DFT results

With GGA-PBEsol, we obtain for kesterite Ag2ZnSiSe4 an elastic constant C13 of 53.48 GPa, an elastic constant C33 of 71.15 GPa, an elastic constant C44 of 20.56 GPa, a Poisson's ratio (Hill average) of 0.371, a longitudinal speed of sound in a polycrystal of 3.921 km/s and a transverse speed of sound in a polycrystal of 1.777 km/s. Calculations on Cs4RbNp3O12 (Immm, #71) with r²SCAN yield a distance to the next valence band of its spin of 0.63 eV and a distance to the valence top of the other spin of 0.08 eV. With r2SCAN+D4, we obtain for the ZrTe2S(102) surface (P2_1/m, #11) a surface energy of 0.22 J/m². Calculations on Pb2Ge2STe3 (R3m) with HSE yield a formation energy of -0.24 eV per atom. With PBE+D3, we obtain for Tl6SI4 (P4/mnc, #128) a calculated band gap of 1.53 eV. In experiments on Tl6SI4 (P4/mnc), the band gap is 2.1 eV. Calculations on substitutional tantalum on the scandium site (TaSc) in Sc2IrAl (Fm-3m, #225) (1/16 substitution) with r²SCAN yield a substitution energy of 1.19 eV. Calculations on the Si(110)/AlP(110) heterojunction with r2SCAN+rVV10 with dielectric-dependent hybrid r2SCAN band edges (remark: this method missed its lab check) yield a conduction offset (film less substrate) of -0.17 eV. With r2SCAN+U, we obtain for VO2 (vanadium dioxide) (Pca2_1, #29) a shear modulus of 104 GPa, a Young's modulus of 271 GPa, a Poisson ratio of 0.31, a density of 4.69 g/cm³, a hydrostatic bulk modulus of 233 GPa and a universal anisotropy index of 0.31. Measurements on VO2 (P21/c) find a density of 4.654 g/cm³. Measurements on VO2 (monoclinic M1, P21/c) find a bulk modulus of 194 GPa (single crystal, 300 K, single-crystal XRD equation of state). Calculations on YbV(AsO4)2 (C2/m, #12) with HSE yield a sizes of the largest moments within atomic spheres (V) of 1.49 μB and a sizes of the largest moments within atomic spheres (Yb) of 0.98 μB. Calculations on Mg3Ag7Zn2 (I4/mmm, #139) with r²SCAN yield a unscreened plasma energy of free electrons of 8.08 eV, a least unscreened plasma energy over polarisations of 8.00 eV, a lowest plasmon of 8.37 eV, a plasmonic quality −ε1/ε2 at 633 nm of 1.9, a sunlight absorbed by an opaque piece of 16 % and a daylight through a 10 nm film of 35 %. Calculations on Ca4YZn5 (P4/mmm, #123) with r²SCAN yield an elastic constant (C11) of 62.4 GPa, an elastic constant (C12) of 31.1 GPa, an elastic constant (C13) of 29.5 GPa, an elastic constant (C33) of 61.6 GPa, an elastic constant (C44) of 35.9 GPa and an elastic constant (C66) of 37.2 GPa. Calculations on C2H10K4N2OPbSe4 (P-1, #2) with r2SCAN+rVV10 yield a field gradient Vzz (Pb) of -4.63 ×10²¹ V/m², a field gradient's asymmetry (Pb) of 0.57, a field gradient Vzz (O) of -12.5 ×10²¹ V/m², a field gradient's asymmetry (O) of 0.87, a quadrupole coupling size (O) of 7.75 MHz and a highest NQR line (O) of 2.09 MHz. With r²SCAN, we obtain for Ca3Ni4Si4 (Immm, #71) a states at the Fermi level per eV per atom of its element (Ca 3d) of 0.27, a states at the Fermi level per eV per atom of its element (Ni 3d) of 0.49 and a states at the Fermi level per eV per atom of its element (Si 3p) of 0.42. Calculations on ThAs2 (thorium diarsenide) (Pnma, #62) with r²SCAN yield a colour CIELAB (L*) of 77, a colour CIELAB (a*) of -4, a colour CIELAB (b*) of 0.00 and a colour CIELAB (C*) of 4. Calculations on Cu2MgO4 (Imma, #74) with r²SCAN yield a states at the Fermi level per eV per atom of its element (Cu 3d) of 0.48 and a states at the Fermi level per eV per atom of its element (O 2p) of 0.32. With r²SCAN, we obtain for Hf3Zr3CuSb2 (P-62m, #189) a states at the Fermi level per eV per atom of its element (Hf 5d) of 0.84, a states at the Fermi level per eV per atom of its element (Zr 4d) of 0.81, a states at the Fermi level per eV per atom of its element (Cu 3d) of 0.20, a states at the Fermi level per eV per atom of its element (Sb 5s) of 0.007 and a states at the Fermi level per eV per atom of its element (Sb 5p) of 0.058. Calculations on AlGeTe (R-3m, #166) with LDA yield a volume of 27.2 Å³ per atom. With GGA-PBEsol, we obtain for the (110) surface of Ni2VAl (Fm-3m) (no spin) a surface energy of 2.17 J/m². Calculations on the Li3V2Sb4(10-12) surface (P6_3/mmc, #194) with r²SCAN yield a surface energy of 0.77 J/m². Calculations on Si(111) on ScAl3N4(010) [wurtzite (11-20)] with r2SCAN+rVV10 yield a shortest distance across of 1.78 Å. With r²SCAN, we obtain for Zn3Ga2Al2 (P-1) a reflectance (450 nm) of 80 %, a reflectance (550 nm) of 77 %, a reflectance (633 nm) of 78 % and a reflectance (650 nm) of 79 %. With r2SCAN + SOC, we obtain for BaIn2Te4 (Cccm) (remark: The undoped crystal's own electrons and holes change the coefficient by 10 μV/K or more up to 10¹⁸ per cm³ at 900 K, and the second set's often at heavier doping and lower temperature too. Those values hang on the gap, and on giving electrons and holes the same relaxation time. r2SCAN usually makes a gap too narrow. HSE06 gives these bands a gap of 1.40 eV) a undoped conductivity over relaxation time (600 K) of 0.00015 ×10¹⁸ per Ω m s and a undoped conductivity over relaxation time (900 K) of 0.0085 ×10¹⁸ per Ω m s. Calculations on BaPd12B6 (R-3m) with r²SCAN yield a colour CIELAB (L*) of 78, a colour CIELAB (a*) of -1, a colour CIELAB (b*) of 4 and a colour CIELAB (C*) of 4. Calculations on La2ZrPt3Ge4 (P-4m2, #115) with r²SCAN yield a unscreened plasma energy of free electrons of 3.08 eV, a least unscreened plasma energy over polarisations of 1.09 eV, a lowest plasmon of 15.42 eV, a sunlight absorbed by an opaque piece of 47 %, a daylight through a 10 nm film of 26 % and a width of hyperbolic range of 0.00 eV. Calculations on ordered Hg0.5Zn0.5S0.5Se0.5 (Cm, #8) with r²SCAN yield a volume of 24.2 Å³ per atom. With r²SCAN, we obtain for the (110) surface of CsAgF3 (I4/mcm) (ending in half a plane of Cs over F, from the bulk band edges) a surface electron affinity of 4.56 eV. Calculations on RbGdSe2 (R-3m, #166) with r2SCAN+rVV10 yield an energy above hull of 0.0 meV/atom, a cohesive energy of 4.64 eV/atom and a density of 5.41 g/cm³. With HSE, we obtain for the Y6Al2N(111) surface (Fm-3m, #225) (11.0 Å thick film) (remark: doubtful: it includes the strain energy of another functional's geometry) a surface energy of 1.06 J/m². With r2SCAN+D3(BJ), we obtain for C22H12Se4 (P-1, #2) a volume of 11.4 Å³ per atom. With r²SCAN, we obtain for Zn2In3Ga4 (C2/m, #12) a field gradient Vzz (Zn) of 3.55 ×10²¹ V/m², a field gradient's asymmetry (Zn) of 0.59, a quadrupole coupling size (Zn) of 10.5 MHz and a highest NQR line (Zn) of 2.97 MHz. With r²SCAN, we obtain for ZrTeO5 (C2/c, #15) (temperature: 600 K) a lattice thermal conductivity within one 100 nm grain (a) of 7.9 W/(m K), a lattice thermal conductivity within one 100 nm grain (b) of 4.1 W/(m K) and a lattice thermal conductivity within one 100 nm grain (c) of 4.4 W/(m K). Calculations on Sn2SiO6 (Pnma, #62) with r2SCAN+rVV10 yield a net magnetic moment of 0.00 μB per atom.